Compound & Space group & Case & Theory & Remark & Result & measured \\
\hline
Ni5Ge & C2/m & - & PBEsol+DMFT & - & electronic specific-heat coefficient γ 32.814 mJ/(mol K²) & - \\
Mg14CrZn & P-6m2 & - & r2SCAN & - & energy above hull (E_hull) 50 meV atom⁻¹; cohesive energy 1.77 eV/atom; DOS(EF) 0.36 per eV per atom; unrenormalised electronic heat capacity coefficient 13.8 mJ/(mol K²); crystal density 2.22 g/cm^3 & - \\
Y2CuAl3 & P63/mmc & - & r2SCAN & - & energy above hull (E_hull) 33 meV atom⁻¹; cohesive energy 4.32 eV/atom; DOS(EF) 0.50 per eV per atom; unrenormalised electronic heat capacity coefficient 7.02 mJ/(mol K²); crystal density 4.64 g/cm^3 & - \\
Ca2Au3ZnGe4 & P-4m2 & - & r2SCAN & - & energy above hull (E_hull) 63 meV atom⁻¹; cohesive energy 3.60 eV/atom; DOS(EF) 0.31 per eV per atom; unrenormalised electronic heat capacity coefficient 7.3 mJ/(mol K²); crystal density 8.51 g/cm^3; ΔEf with SOC -0.474 eV/atom & - \\
IrTe6I3 & R-3c & - & r²SCAN+rVV10 & - & phonon contribution to the entropy (T = 50 K) 97 J/(mol K); phonon contribution to the entropy (T = 100 K) 214 J/(mol K); phonon contribution to the entropy (T = 200 K) 368 J/(mol K); phonon contribution to the entropy (T = 298 K) 464 J/(mol K); phonon contribution to the entropy (T = 600 K) 636 J/(mol K); phonon contribution to the entropy (T = 1000 K) 763 J/(mol K) & - \\
calcium ruthenium trioxide (CaRuO3) & Pnma & - & PBEsol+DMFT & - & electronic specific-heat coefficient γ 36.605 mJ/(mol K²) & Sommerfeld coefficient = 73 mJ/(mol K²) (from the specific heat) \\
B2 AuZn & Pm-3m & - & r2SCAN & - & phonon contribution to the entropy (T = 50 K) 22.0 J/(mol K); phonon contribution to the entropy (T = 100 K) 46.4 J/(mol K); phonon contribution to the entropy (T = 200 K) 77.6 J/(mol K); phonon contribution to the entropy (T = 298 K) 96.8 J/(mol K); phonon contribution to the entropy (T = 600 K) 131.2 J/(mol K); phonon contribution to the entropy (T = 1000 K) 156.6 J/(mol K) & - \\
Ba4In3 & R-3m & - & r2SCAN & - & energy above hull (E_hull) 60 meV atom⁻¹; cohesive energy 2.65 eV/atom; DOS(EF) 0.50 per eV per atom; unrenormalised electronic heat capacity coefficient 8.19 mJ/(mol K²); crystal density 4.81 g/cm^3 & - \\
TaMnCo4 & F-43m & - & r2SCAN & - & energy above hull (E_hull) 36 meV atom⁻¹; cohesive energy 5.17 eV/atom; DOS(EF) 0.85 per eV per atom; unrenormalised electronic heat capacity coefficient 12.00 mJ/(mol K²); crystal density 10.62 g/cm^3; ΔEf with SOC -0.156 eV/atom & - \\
Hf6RuSb2 & P-62m & - & r2SCAN & - & energy above hull (E_hull) 15 meV atom⁻¹; cohesive energy 6.05 eV/atom; DOS(EF) 0.64 per eV per atom; unrenormalised electronic heat capacity coefficient 13.50 mJ/(mol K²); crystal density 12.45 g/cm^3; ΔEf with SOC -0.551 eV/atom & - \\
NiTa8Se8 & Pnma & - & r2SCAN & - & energy above hull (E_hull) 0.0 meV atom⁻¹; cohesive energy 5.96 eV/atom; DOS(EF) 0.47 per eV per atom; unrenormalised electronic heat capacity coefficient 18.7 mJ/(mol K²); crystal density 10.6 g/cm^3; ΔEf with SOC -0.750 eV/atom & - \\
ruthenium (Ru) & - & - & PBEsol+DMFT & - & electronic specific-heat coefficient γ 2.201 mJ/(mol K²) & Sommerfeld coefficient = 3 mJ/(mol K²) \\
Hf2CrMn3 & R-3m & under biaxial strain of -1.2% in the (10-10) plane & PBEsol+DMFT & - & electronic specific-heat coefficient γ 33.234 mJ/(mol K²) & - \\
tetragonal PdO & P42/mmc & - & PET-OMAD-S (machine-learned potential) & - & lowest optical-branch frequency at the BZ center (negative for an imaginary mode) 157.0 cm^-1; mean linear thermal expansivity at 300 K 5.756 ×10⁻⁶ K⁻¹; α⊥c(300 K) 5.237 ×10⁻⁶ K⁻¹; linear thermal expansion coefficient parallel to the c axis at 300 K 6.794 ×10⁻⁶ K⁻¹; overall Grueneisen parameter (T = 300 K) 1.028; CP(T = 300 K) 38.88 J/(mol K) & linear thermal expansion coefficient = 6.7 10⁻⁶/K (tetragonal, along a, 293 to 1023 K), linear thermal expansion coefficient = 7.7 10⁻⁶/K (tetragonal, along c, 293 to 1023 K), heat capacity = 31 J/(mol K) (298 K) \\
ITO glass (In:Sn = 54:46) & - & - & r²SCAN+rVV10 & a learned potential made the glass & vibrational entropy (300 K) 2.55 k_B per atom; E_ZPE 64.3 meV atom⁻¹ & - \\
δ-tungsten carbide (WC) & - & - & r2SCAN & - & Cv(50 K) 3.2 J/(mol K); Cv(100 K) 13.0 J/(mol K); Cv(200 K) 26.2 J/(mol K); Cv(298 K) 34.8 J/(mol K); Cv(600 K) 45.0 J/(mol K); Cv(1000 K) 48.0 J/(mol K) & heat capacity = 8.45 cal/(mol K) (298 K) \\